Computed values

ordered Ga0.5Al0.5N [Pmmn], P = 2 GPa / HSE06 / calculated minimum vertical band gap 3.897 eV
In4Te3 [Pnnm] / r²SCAN+rVV10 / electron effective mass m_n* (density of states) 0.23 m_0 / CB effective density of states at 300 K 2.9e+18 cm^-3 / energy distance from the lowest conduction band to the next 0.14 eV / m_h* 0.21 m_0 / effective hole mass for density of states calculations 0.37 m_0 / effective valence band density of states (300 K) 5.7e+18 cm^-3
Zn-Al compound Zn3Al4 [P6/mmm] / r²SCAN / interband ε_2 at 3 eV 6.9 / interband ε_2 at 5 eV 1.3
strontium manganese oxide Sr3Mn2O6 [I4/mmm], at 600 kelvin / r²SCAN+U / κ_ph ∥ a 3.4 W m⁻¹ K⁻¹ / lattice thermal conductivity κ_l in the b direction 3.4 W m⁻¹ K⁻¹ / c-axis phonon thermal conductivity k_ph 2.2 W m⁻¹ K⁻¹
indium (101) on rock salt-structured sodium chloride (110) / r²SCAN+rVV10 with HSE06 band edges / n-SBH 2.43 eV
SnHPO4 [P2_1/c] / r²SCAN+rVV10 shifted to the HSE06 gap / RI at 589 nm (vibration direction 20° from a) 1.86 / refractive index at 589 nm for light polarized along b 1.87 / RI at 589 nm (28° from the c axis) 1.90
barium yttrium oxide Ba2Y2O5 [C2/m], Cl dopant on an O site, Wyckoff position 2a (0, 0, 0) / HSE06 / charge-state transition level (1+/0) referenced to the VBM 4.31 eV / charge-state transition level (1+/0) under the CBM 0.04 eV
KNa2BS3 [Pmmn] / r²SCAN+rVV10 / electron effective mass m_n* (density of states) 2.8 m_0 / CB effective density of states at 300 K 1.2e+20 cm^-3 / energy distance from the lowest conduction band to the next 0.00 eV / m_h* 1.2 m_0 / effective hole mass for density of states calculations 1.5 m_0 / effective valence band density of states (300 K) 4.8e+19 cm^-3
Ca2ScSbO6 [P21/c], Zr on Sc's site, in the growth that favours it most / r²SCAN with HSE06 band edges / defect formation energy with E_F halfway between the VBM and CBM -0.44 eV
Y2PtB3C3Bi [R3] / r²SCAN / volume 15.8 Å³ per atom
cristobalite-type BAsO4 [I-4], antisite As on the B sublattice, defect formation energy minimized over growth conditions / r²SCAN with HSE06 band edges (remark: further charges may be stable) / defect formation energy with E_F halfway between the VBM and CBM 2.10 eV
Rb3HS [P-1] / r²SCAN+rVV10 shifted to the HSE06 gap / refractive index at 589 nm for light polarized at 30° to b 1.80 / RI at 589 nm (vibration direction 46° from a) 1.81 / RI at 589 nm (31° from the c axis) 1.82
Cr-Pt compound Cr7Pt [I4/mmm] / SOGGA11 (remark: doubtful: it includes the strain energy of another functional's geometry) / formation energy per atom 0.04 eV/atom
C6H4BCl3N2Te [C2/m], on the lattice of C6H4BCl3N2Se / r²SCAN+D3(BJ) (remark: doubtful) / directional harmonic mean hole mass ⟨1/m_h*⟩⁻¹ 1.192 m_0
chromium fluoride CrF3 [C2/m] / r²SCAN+U+rVV10 / hole mass 15° off the a-axis 11 m_0 / effective mass of holes in the b direction 11 m_0 / hole effective mass at 15° from the normal to the ab plane 22 m_0
Pnnm Bi2O2S(110) on Fm-3m BaF2(111) / r²SCAN+rVV10 / separation work 0.31 J/m^2 / d_min (film–substrate) 2.61 angstrom / dipole-induced potential shift at the interface 0.35 eV
BaHo2O4 [Pnma] / r²SCAN / r.m.s. amplitude of vibration of barium parallel to the a axis at 298 K 0.075 angstrom / u_rms(Ba) along b at 298 K 0.075 angstrom / root mean square atomic displacement (Ba, ∥ c, 298 K) 0.083 angstrom / r.m.s. amplitude of vibration of holmium parallel to the a axis at 298 K 0.067 angstrom / u_rms(Ho) along b at 298 K 0.061 angstrom / root mean square atomic displacement (Ho, ∥ c, 298 K) 0.065 angstrom
L12 CrPd3 [Pm-3m] / HSE06 (remark: not the ground state; without LO-TO splitting) / top zone-centre optical mode 205 cm⁻¹
C14H10MnN6O4 [Cc] / r²SCAN+rVV10 / E above hull 244 meV atom⁻¹ / atomization energy per atom 5.24 eV/atom / volumetric mass density 1.60 g/cm^3
manganese titanium sulfide MnTi2S6 [P-3m1] / r²SCAN+rVV10 / formation energy per atom -1.28 eV/atom
hexagonal Ni3In, non-spin-polarized / PBEsol / calculated VBM–CBM gap 0.00 eV; vs expt.: Ni3In (P63/mmc): band gap 0 eV (a metal, no gap)
ZrTiZnN [Cmcm] / r²SCAN / calculated VBM–CBM gap 0.00 eV
Ta3Mo5C4N4 [Cm], B substituting for C (site 3 of 3), 1 in 8 / r²SCAN / D(E) averaged from about 0.4 eV below to about 0.4 eV above E_F 0.318 states/eV per atom
Sc-Co compound ScCo [Pm-3m], Hf dopant on a Sc site, 1 of 16 replaced / r²SCAN / substitutional energy -0.50 eV
zirconium tantalum nickel germanide Zr3Ta3NiGe2 [P-62m] / r²SCAN / volume 17.9 Å³ per atom
Y-Mg-Cu compound Y3MgCu2 [P4/mmm] / r²SCAN / interband ε_2 at 3 eV 5.7 / interband ε_2 at 5 eV 5.9
La-Ag-Zn-Al compound La2Ag4Zn3Al [P-4m2] / r²SCAN (remark: metallic, and in good metals electrons carry most of the heat) / ratio of bulk to shear moduli (K/G) 6.00 / longitudinal speed of sound 3.58 km/s / transverse sound velocity 1.32 km/s / Debye-averaged speed of sound 1.50 km/s / Debye characteristic temperature 162 K / minimum lattice contribution to the thermal conductivity 0.45 W m⁻¹ K⁻¹
RbNiIO6 [P312] / HSE06 / calculated E_g (direct) 3.27 eV / calculated E_g^SOC 3.23 eV / calculated spin-orbit-corrected direct band-gap energy 3.23 eV
copper gold bromide CuAuBr4 [C2/c] / r²SCAN+rVV10 / E above hull 28 meV atom⁻¹ / atomization energy per atom 2.57 eV/atom / volumetric mass density 5.85 g/cm^3 / energy of formation including the spin-orbit interaction -0.258 eV/atom
Rb-Au-Tl compound Rb2Au3Tl [Pmma] / r²SCAN + SOC (remark: The undoped crystal's own electrons and holes change the coefficient by 10 μV/K or more up to 10²⁰ per cm³ at 300 K, up to 10²⁰ at 600 K and up to 10²¹ at 900 K, and the second set's often at heavier doping and lower temperature too. Those values, of which some even have their sign reversed, hang on the overlap, and on giving electrons and holes the same relaxation time. r2SCAN can close a real gap. HSE06 gives these bands no gap) / intrinsic S_aa(300 K) 21 μV K⁻¹ / intrinsic S_aa(600 K) 38 μV K⁻¹ / intrinsic S_aa(900 K) 45 μV K⁻¹ / S_b (undoped, 300 K) -24 μV K⁻¹ / S_b (undoped, 600 K) -48 μV K⁻¹ / S_b (undoped, 900 K) -69 μV K⁻¹
RbSi5P3 [Pmmn] / HSE06 / calculated VBM–CBM gap 0.91 eV
Os-Cu compound OsCu5 [Cmmm] / HSE06 / bulk elastic modulus 165 GPa